HSE06 run on Al1 Cu2 In1 S2 Se2 (100) surface (C2), 11.0 Å slab finished: theoretical minimum direct energy gap = 2.132 eV
HSE06+D3 run on Cl1 Li1 O2 (Cmcm), at a pressure of 2 GPa finished: V/N = 13 Å3/atom; vs experiment: Cl1 Li1 O2 (P42/ncm) at ambient pressure: volume 14.35 Å³/atom (293 K, diffraction)
r2SCAN+rVV10 run on C10H10ClN3O2S (Cc) finished: electric field gradient (EFG) Vzz at sulfur nuclei = 2.33 ×10²¹ V/m², quadrupole asymmetry parameter for sulfur = 0.82, absolute value of the nuclear quadrupole coupling constant of sulfur = 3.91 MHz, highest S NQR frequency = 2.16 MHz, electric field gradient (EFG) Vzz at chlorine nuclei = 38.5 ×10²¹ V/m², quadrupole asymmetry parameter for chlorine = 0.14
PET-OMAD-S (machine-learned potential) run on Pb4 S5 Sn1 (R-3m) finished: formation energy from the elements = -0.5 eV/atom
r2SCAN+rVV10 with HSE06 band edges run on 3R-molybdenum ditelluride, V_Mo defect (remark: further charges may be stable) finished: ZPL of the conduction-band-to-defect transition (initial charge state 0) = 0.68 eV
r2SCAN+rVV10 with HSE06 band edges run on AgBi2Se3Cl (P21/m), Ag vacancy, in the growth that favours it most (remark: further charges may be stable) finished: formation energy for EF in the middle of the band gap = 0.09 eV
r2SCAN+SOC run on Fe2 Ga1 Sc1 (Pmma) finished: Sc orbital moment for magnetization along the c axis = -0.001 μ_B, orbital moment μL of Sc for spins parallel to the a axis = -0.003 μ_B
r2SCAN run on Ca2 Ga7 Rh1 (P-4m2) finished: imaginary part of the interband dielectric function at 0.5 eV = 60, imaginary part of the interband dielectric function at 0.75 eV = 36, imaginary part of the interband dielectric function at 1 eV = 24, imaginary part of the interband dielectric function at 1.25 eV = 22, imaginary part of the interband dielectric function at 1.5 eV = 17, imaginary part of the interband dielectric function at 2 eV = 32
r2SCAN run on Co2VSb (Fm-3m) finished: largest site-resolved magnetic moment = 1.51 μ_B, saturation magnetization = 0.87 T, magnitude of the spin polarisation P at the Fermi energy = 100 %, energy gain of the FM state over the most stable alternative spin configuration = 95 meV per magnetic atom
r2SCAN run on Hf1 In1 (C2/m) finished: Fermi-level DOS including spin-orbit effects = 0.51 per eV per atom
r2SCAN run on TiSi (P213) finished: mass density = 4.136 g/cm^3, mean nearest-neighbour distance = 2.577 Å, cell parameter a = 4.959 Å, average Ti-site bond length (13 nearest neighbors) = 2.838 Å; vs experiment: TiSi (orthorhombic, Pnma): density 4.34 g/cm³ (printed as specific gravity)
HSEsol run on wurtzite aluminum nitride (P63mc) finished: V/N = 10 Å3/atom; vs experiment: volume 10.43 Å³/atom (diffraction)
r2SCAN+U shifted to the HSE06 gap run on FeP4O11 (iron(II) ultraphosphate) (P21/c) finished: direct absorption edge (α = 1 μm⁻¹) = 6.40 eV, theoretical offset of the absorption onset above the band gap = 2.45 eV, direct absorption edge (α = 10 μm⁻¹) = 7.59 eV, direct absorption coefficient at 589 nm = 0.00 per μm, ideal solar conversion efficiency of a 0.5 micron thick PV cell without phonon-assisted absorption = 0.0 %
HSE06+D3(BJ) run on Ga5 In1 S1 Se5 (Cm), at a pressure of 3 GPa finished: theoretical bandgap energy = 1.4 eV
r2SCAN run on Fe1 Hf1 Mn1 Nb1 (P4mm) finished: logarithmic derivative of the magnetic moment with respect to volume = 3.49, K = 185 GPa
r2SCAN+U shifted to the HSE06 gap run on As1 Co1 O6 V1 (P-31c) finished: refractive index for 589 nm light polarised normal to the c axis = 2.95, refractive index nc at 589 nm = 2.67
r2SCAN run on Cu1 Te2 Y1 (P2/m) (remark: without LO-TO splitting) finished: highest-frequency Γ mode without LO–TO splitting = 182 cm⁻¹
r2SCAN+U run on Ca3 Mn2 O12 Si3 (I41/a), for T = 300 K finished: upper cut-off frequency enclosing 50% of the integrated spectral thermal conductivity κ(ω) = 62 cm⁻¹, upper cut-off frequency enclosing 90% of the integrated spectral thermal conductivity κ(ω) = 250 cm⁻¹
HSE06 run on Ba1 Cl8 Ga2 Hf1 (P2/m) finished: theoretical smallest direct gap = 3.59 eV, theoretical fundamental gap including spin–orbit effects = 3.42 eV, theoretical Eg^dir (with SOC) = 3.57 eV
r2SCAN with HSE06 band edges run on X1-lanthanum oxyorthosilicate, Mg_La defect, Wyckoff 4e, fractional coordinates (0.01, 0.12, 0.23), defect formation energy minimized over allowed chemical potentials (remark: further charges may be stable) finished: formation energy E_f of the defect with charge +2 for a Fermi level at the top of the valence band = 0.09 eV, formation energy E_f of the defect with charge +1 for a Fermi level at the top of the valence band = 1.08 eV, formation energy E_f of the defect with charge 0 for a Fermi level at the top of the valence band = 2.77 eV, formation energy E_f of the defect with charge -1 for a Fermi level at the top of the valence band = 3.87 eV
r2SCAN+rVV10 with HSE06 band edges run on Mg4 Se5 Zn1 (R3m), V_Zn defect (remark: further charges may be stable) finished: E(-/2-) - E_VBM = 1.84 eV, E_CBM - E(-/2-) = 1.21 eV
r2SCAN run on Ni3Pt12Al (P4/mmm) finished: V/N = 14 Å3/atom
HSE06 run on Mg1 N4 W2 Zn1 (P-3m1) finished: theoretical bandgap energy = 1.2 eV
r2SCAN run on Ge1 Pa2 Sn5 (P4/mmm) finished: mass density = 9.77 g/cm^3, decomposition energy ΔEd (compound minus competing phases) = 25 meV per atom, cohesive energy per atom = 4.39 eV/atom, N(EF) = 0.75 per eV per atom